DFT results

Task: estimate the r2SCAN+D3(BJ) result for monoclinic ordered Hf₀.₄Zr₀.₆Se₀.₈Te₁.₂ (Cm).
Answer: mean atomic volume 28.9 A^3/atom

Task: estimate the LDA result for V2NiCu (P4/mmm).
Answer: mean atomic volume 11.4 A^3/atom

Task: estimate the PBEsol result for rhombohedral PdAu₂Sn₄ (R3̄m) (+2% uniaxial strain along [0001]).
Answer: mean atomic volume 22.7 A^3/atom

Q: What does r2SCAN give for Ca2TiSnSi2O10 (P-1)?
A: The mean atomic volume is 11.9 A^3/atom.

Q: What does r2SCAN+U+rVV10 give for trigonal Fe₆CO₂F₁₈ (P3̄m1)?
A: The mean atomic volume is 13.3 A^3/atom.

Q: What does r2SCAN give for hexagonal Mo₂Ga₂C (P6₃/mmc)?
A: The mean atomic volume is 14.4 A^3/atom.

Task: estimate the r2SCAN result for tetragonal La₂MgPt₄Sb₃ (P4̄m2).
Answer: mean atomic volume 22.3 A^3/atom

Task: estimate the MACE-MPA-0 (machine-learned potential) result for Sr2ZrNi3Sb4 (P-4m2).
Answer: mean atomic volume 22.7 A^3/atom

Task: estimate the LDA result for rhombohedral Cs₄BeSb₂ (R3̄m).
Answer: mean atomic volume 45.2 A^3/atom

Task: estimate the r2SCAN result for η-TiNi₃ (P6₃/mmc).
Answer: mean atomic volume 11.4 A^3/atom
In the lab, it shows a volume of 11.67 Å³/atom (diffraction).

Task: estimate the r2SCAN+U result for SrCu4TiO(PO4)4 (P4212).
Answer: mean atomic volume 11.8 A^3/atom
When it is measured, the volume is 11.76 Å³/atom (296 K, diffraction).

Q: What does MACE-MPA-0 (machine-learned potential) give for GdMnSi (P4/nmm)?
A: The mean atomic volume is 18.9 A^3/atom.

Task: estimate the r2SCAN result for ScNi2 (Fd-3m).
Answer: mean atomic volume 13.4 A^3/atom
As measured, ScNi2 (Fd-3m) has a volume of 13.72 Å³/atom (diffraction).

Task: estimate the r2SCAN result for Ca2ScRuO6 (P21/c).
Answer: mean atomic volume 11.8 A^3/atom

Task: estimate the r2SCAN+rVV10 result for orthorhombic C₄H₆AgN₃ (Pna2₁).
Answer: mean atomic volume 9.5 A^3/atom
When it is measured, the volume is 9.96 Å³/atom (143 K, diffraction).

Task: estimate the revTPSS result for monoclinic Sr₂CaWO₆.
Answer: mean atomic volume 13.9 A^3/atom
As measured, it has a volume of 13.84 Å³/atom (293 K, diffraction).

Task: estimate the PBEsol result for FeNi5 (P2/m).
Answer: mean atomic volume 10.5 A^3/atom

Task: estimate the r2SCAN result for tetragonal Y₂ZrZn (P4/mmm).
Answer: mean atomic volume 25.3 A^3/atom

Q: What does r2SCAN+rVV10 give for orthorhombic carbon disulphide (Cmce)?
A: The mean atomic volume is 25.1 A^3/atom.

Q: What does r2SCAN give for cubic FrAu (Fm3̄m)?
A: The mean atomic volume is 50.0 A^3/atom.

Q: What does r2SCAN give for TlYbZnCl7 (P-1)?
A: The mean atomic volume is 29.4 A^3/atom.

Q: What does EAM (force field) give for rhombohedral CoNi₃Ag₄ (R3m)?
A: The mean atomic volume is 14.4 A^3/atom.

Q: What does PBEsol give for monoclinic KNa₂POS₃ (Cm) (at 1.5 GPa) (remark: doubtful: it relaxed to a cell whose proportions differ from the given one's by over 8%)?
A: The mean atomic volume is 19.7 A^3/atom.

Task: estimate the r2SCAN result for trigonal AgPtAuF₆ (P3̄1c).
Answer: mean atomic volume 14.7 A^3/atom